First-principles data

Q: What does DFT-PBEsol give for rock-salt ScS (Fm-3m) (at 2.5 GPa)?
A: The directionally averaged linear coefficient of thermal expansion (CTE) at room temperature is 10.86 ppm/K, the Gruneisen gamma at room temperature is 1.766, the constant-pressure heat capacity at room temperature is 45.76 J/(mol K) and the entropy at 298.15 K is 51.16 J/(mol K).

Q: What does PET-OMAD-S (machine-learned potential) give for HfNiSn half-Heusler?
A: The directionally averaged linear coefficient of thermal expansion (CTE) at room temperature is 8.387 ppm/K, the Gruneisen gamma at room temperature is 1.462, the constant-pressure heat capacity at room temperature is 71.70 J/(mol K) and the entropy at 298.15 K is 101.76 J/(mol K).

Measurements on FNa (Fm-3m) find a linear thermal expansion coefficient of 36 10⁻⁶/K (293 K), a Grüneisen parameter of 1.51 (298 K), a heat capacity of 46.8 J/(mol K) (298 K) and a standard entropy of 51.46 J/(mol K) (298.15 K).
Q: What does PET-OMAD-S (machine-learned potential) give for rock-salt FNa?
A: The directionally averaged linear coefficient of thermal expansion (CTE) at room temperature is 34.96 ppm/K, the Gruneisen gamma at room temperature is 1.620, the constant-pressure heat capacity at room temperature is 47.70 J/(mol K) and the entropy at 298.15 K is 52.26 J/(mol K).

Measurements on TiC (Fm-3m) find a linear thermal expansion coefficient of 7.74 10⁻⁶/K (NaCl type, ceramic, 293 to 1273 K), a heat capacity of 33.64 J/(mol K) (298 K) and a standard entropy of 24.2 J/(mol K) (298.15 K).
Q: What does PET-OMAD-S (machine-learned potential) give for rock-salt TiC (Fm-3m)?
A: The directionally averaged linear coefficient of thermal expansion (CTE) at room temperature is 4.109 ppm/K, the Gruneisen gamma at room temperature is 1.167, the constant-pressure heat capacity at room temperature is 34.98 J/(mol K) and the entropy at 298.15 K is 26.26 J/(mol K).

In the lab, Na (Im-3m) shows a linear thermal expansion coefficient of 70 10⁻⁶/K (273 to 323 K), a Grüneisen parameter of 1.25 (293 K, from expansion) and a standard entropy of 12.2 cal/(mol K) (298 K, heat capacity integration). In the lab, Na (bcc, Im-3m) shows a linear thermal expansion coefficient of 71 10⁻⁶/K (293 to 373 K) and a heat capacity of 6.74 cal/(mol K) (293 K). In the lab, Na (phase not stated) shows a linear thermal expansion coefficient of 71 10⁻⁶/K (mean, mostly over 0-100 C).
Q: What does PET-OMAD-S (machine-learned potential) give for Na (P63/mmc) (remark: doubtful)?
A: The directionally averaged linear coefficient of thermal expansion (CTE) at room temperature is 50.20 ppm/K, the linear thermal expansivity normal to the c-axis at room temperature is 50.42 ppm/K, the linear thermal expansion coefficient parallel to the c axis at room temperature is 49.74 ppm/K, the Gruneisen gamma at room temperature is 1.083, the constant-pressure heat capacity at room temperature is 25.73 J/(mol K) and the entropy at 298.15 K is 47.47 J/(mol K).

Q: What does PET-OMAD-S (machine-learned potential) give for SiGe3O8 (Immm)?
A: The directionally averaged linear coefficient of thermal expansion (CTE) at room temperature is 5.625 ppm/K, the Gruneisen gamma at room temperature is 1.261, the constant-pressure heat capacity at room temperature is 201.4 J/(mol K) and the entropy at 298.15 K is 153.5 J/(mol K).

In experiments on BaS (Fm-3m) at ambient pressure, the heat capacity is 49.4 J/(mol K) (298.15 K) and the standard entropy is 78.24 J/(mol K) (298 K). In experiments on BaS (cubic, Fm-3m) at ambient pressure, the linear thermal expansion coefficient is 12 10⁻⁶/K (298 to 1273 K).
Task: estimate the PET-OMAD-S (machine-learned potential) result for NaCl-type BaS (at p = 1.5 GPa).
Answer: directionally averaged linear coefficient of thermal expansion (CTE) at room temperature 13.77 ppm/K, Gruneisen gamma at room temperature 1.590, constant-pressure heat capacity at room temperature 48.92 J/(mol K) and entropy at 298.15 K 78.44 J/(mol K)

In experiments on Cr (Im-3m), the linear thermal expansion coefficient is 6.2 10⁻⁶/K (273 to 373 K), the Grüneisen parameter is 1.5 (bcc), the heat capacity is 23.35 J/(mol K) (A2 (bcc), 298 K) and the standard entropy is 23.8 J/(mol K) (298.15 K, evaluated compilation).
Task: estimate the DFT-PBEsol result for bcc Cr.
Answer: directionally averaged linear coefficient of thermal expansion (CTE) at room temperature 6.308 ppm/K, Gruneisen gamma at room temperature 1.616, constant-pressure heat capacity at room temperature 22.55 J/(mol K) and entropy at 298.15 K 22.11 J/(mol K)

Measurements on Nb (Im-3m) find a linear thermal expansion coefficient of 7.3 10⁻⁶/K (298 K, CRC Handbook value), a Grüneisen parameter of 1.59 (298 K, ultrasonic bulk modulus with handbook expansion and heat capacity), a heat capacity of 24.2 J/(mol K) (298 K) and a standard entropy of 36.55 J/(mol K) (A2 (bcc), 298 K).
Task: estimate the DFT-PBEsol result for body-centered cubic Nb.
Answer: directionally averaged linear coefficient of thermal expansion (CTE) at room temperature 7.007 ppm/K, Gruneisen gamma at room temperature 1.638, constant-pressure heat capacity at room temperature 25.05 J/(mol K) and entropy at 298.15 K 35.42 J/(mol K)

Q: What does PET-OMAD-S (machine-learned potential) give for ordered TaAs$_{0.5}$P$_{0.5}$ (Pc)?
A: The directionally averaged linear coefficient of thermal expansion (CTE) at room temperature is 6.090 ppm/K, the Gruneisen gamma at room temperature is 1.515, the constant-pressure heat capacity at room temperature is 45.36 J/(mol K) and the entropy at 298.15 K is 56.18 J/(mol K).

Q: What does PET-OMAD-S (machine-learned potential) give for BInN$_2$ (P$\bar{4}$m2)?
A: The directionally averaged linear coefficient of thermal expansion (CTE) at room temperature is 5.521 ppm/K, the Gruneisen gamma at room temperature is 1.306, the constant-pressure heat capacity at room temperature is 64.72 J/(mol K) and the entropy at 298.15 K is 54.76 J/(mol K).

As measured, AgMg (Pm-3m) at ambient pressure has a heat capacity of 50.2 J/(mol K) (298 K). As measured, AgMg (Pm-3m) at ambient pressure has a linear thermal expansion coefficient of 21 10⁻⁶/K (293 K).
Task: estimate the DFT-PBEsol result for B2 AgMg (at p = 5 GPa).
Answer: directionally averaged linear coefficient of thermal expansion (CTE) at room temperature 15.16 ppm/K, Gruneisen gamma at room temperature 1.851, constant-pressure heat capacity at room temperature 48.24 J/(mol K) and entropy at 298.15 K 70.30 J/(mol K)

As measured, InP (F-43m) at ambient pressure has a Grüneisen parameter of 0.6 (high-temperature value, thermal expansion) and a standard entropy of 59.8 J/(mol K) (298 K). As measured, InP (cubic, F-43m) at ambient pressure has a linear thermal expansion coefficient of 4.5 10⁻⁶/K. As measured, InP (sphalerite, F-43m) at ambient pressure has a heat capacity of 45.4 J/(mol K) (298.2 K).
Q: What does PET-OMAD-S (machine-learned potential) give for zinc-blende InP (F$\bar{4}$3m) (at p = 4 GPa)?
A: The directionally averaged linear coefficient of thermal expansion (CTE) at room temperature is 1.361 ppm/K, the Gruneisen gamma at room temperature is 0.223, the constant-pressure heat capacity at room temperature is 44.58 J/(mol K) and the entropy at 298.15 K is 63.40 J/(mol K).

Task: estimate the DFT-PBEsol result for B1 LuN.
Answer: directionally averaged linear coefficient of thermal expansion (CTE) at room temperature 8.004 ppm/K, Gruneisen gamma at room temperature 1.697, constant-pressure heat capacity at room temperature 41.78 J/(mol K) and entropy at 298.15 K 46.92 J/(mol K)

As measured, SnTe (Fm-3m) has a linear thermal expansion coefficient of 21 10⁻⁶/K (cubic, 270 K), a heat capacity of 12.422 cal/(mol K) (298 K) and a standard entropy of 101 J/(mol K) (298 K).
Task: estimate the PET-OMAD-S (machine-learned potential) result for rock-salt SnTe (Fm$\bar{3}$m).
Answer: directionally averaged linear coefficient of thermal expansion (CTE) at room temperature 15.68 ppm/K, Gruneisen gamma at room temperature 1.550, constant-pressure heat capacity at room temperature 50.28 J/(mol K) and entropy at 298.15 K 99.94 J/(mol K)

Task: estimate the DFT-PBEsol result for rock-salt ScSe (Fm-3m).
Answer: directionally averaged linear coefficient of thermal expansion (CTE) at room temperature 14.13 ppm/K, Gruneisen gamma at room temperature 1.918, constant-pressure heat capacity at room temperature 49.20 J/(mol K) and entropy at 298.15 K 69.66 J/(mol K)

Task: estimate the DFT-PBEsol result for CrW$_3$ (Fm$\bar{3}$m).
Answer: directionally averaged linear coefficient of thermal expansion (CTE) at room temperature 4.978 ppm/K, Gruneisen gamma at room temperature 1.723, constant-pressure heat capacity at room temperature 95.48 J/(mol K) and entropy at 298.15 K 122.28 J/(mol K)

Q: What does PET-OMAD-S (machine-learned potential) give for D019 Ti3Ga (P63/mmc)?
A: The directionally averaged linear coefficient of thermal expansion (CTE) at room temperature is 0.939 ppm/K, the linear thermal expansivity normal to the c-axis at room temperature is 2.596 ppm/K, the linear thermal expansion coefficient parallel to the c axis at room temperature is -2.374 ppm/K, the Gruneisen gamma at room temperature is 0.152, the constant-pressure heat capacity at room temperature is 92.60 J/(mol K) and the entropy at 298.15 K is 115.52 J/(mol K).

As measured, Au (Fm-3m) has a linear thermal expansion coefficient of 14 10⁻⁶/K (fcc, 298 K), a Grüneisen parameter of 3.03 (293 K, from expansion), a heat capacity of 25.4 J/(mol K) (298.15 K, evaluated compilation) and a standard entropy of 11.4 cal/(mol K) (298 K, third-law calorimetry).
Task: estimate the PET-OMAD-S (machine-learned potential) result for face-centered cubic Au.
Answer: directionally averaged linear coefficient of thermal expansion (CTE) at room temperature 16.81 ppm/K, Gruneisen gamma at room temperature 3.373, constant-pressure heat capacity at room temperature 25.78 J/(mol K) and entropy at 298.15 K 48.51 J/(mol K)

Q: What does DFT-PBEsol give for TaNbP2 (Pc)?
A: The directionally averaged linear coefficient of thermal expansion (CTE) at room temperature is 5.101 ppm/K, the Gruneisen gamma at room temperature is 1.392, the constant-pressure heat capacity at room temperature is 86.08 J/(mol K) and the entropy at 298.15 K is 90.48 J/(mol K).

Experimentally, Li (Im-3m) at ambient pressure has a linear thermal expansion coefficient of 46 10⁻⁶/K (298 K), a Grüneisen parameter of 0.81, a heat capacity of 24.86 J/(mol K) (298 K) and a standard entropy of 28 J/(mol K) (298.2 K, heat capacity integration).
Task: estimate the PET-OMAD-S (machine-learned potential) result for Li (Im$\bar{3}$m) (at p = 3 GPa).
Answer: directionally averaged linear coefficient of thermal expansion (CTE) at room temperature 22.95 ppm/K, Gruneisen gamma at room temperature 0.706, constant-pressure heat capacity at room temperature 22.35 J/(mol K) and entropy at 298.15 K 25.81 J/(mol K)

Experiment gives BrCs (Pm-3m) a linear thermal expansion coefficient of 47.1 10⁻⁶/K (283 K), a Grüneisen parameter of 1.93 (298.15 K, thermodynamic), a heat capacity of 51.8 J/(mol K) (298 K) and a standard entropy of 117 J/(mol K) (298 K).
Task: estimate the DFT-PBE result for B1 BrCs.
Answer: directionally averaged linear coefficient of thermal expansion (CTE) at room temperature 43.50 ppm/K, Gruneisen gamma at room temperature 1.667, constant-pressure heat capacity at room temperature 52.82 J/(mol K) and entropy at 298.15 K 120.52 J/(mol K)

In the lab, Ba (Im-3m) shows a linear thermal expansion coefficient of 18 10⁻⁶/K (273 to 373 K), a Grüneisen parameter of 0.9 (bcc), a heat capacity of 28.07 J/(mol K) (bcc, 298 K) and a standard entropy of 62.8 J/(mol K) (bcc, 298 K).
Q: What does DFT-PBEsol give for Ba (Im$\bar{3}$m)?
A: The directionally averaged linear coefficient of thermal expansion (CTE) at room temperature is 17.62 ppm/K, the Gruneisen gamma at room temperature is 0.665, the constant-pressure heat capacity at room temperature is 25.99 J/(mol K) and the entropy at 298.15 K is 62.60 J/(mol K).

Experimentally, NaCl (Fm-3m) has a linear thermal expansion coefficient of 41.1 10⁻⁶/K (rocksalt), a Grüneisen parameter of 1.58, a heat capacity of 50.5 J/(mol K) (halite, 300 K) and a standard entropy of 17.33 cal/(mol K) (halite, 298.15 K).
Task: estimate the DFT (LDA) result for rock-salt NaCl (Fm-3m).
Answer: directionally averaged linear coefficient of thermal expansion (CTE) at room temperature 32.11 ppm/K, Gruneisen gamma at room temperature 1.614, constant-pressure heat capacity at room temperature 49.64 J/(mol K) and entropy at 298.15 K 67.96 J/(mol K)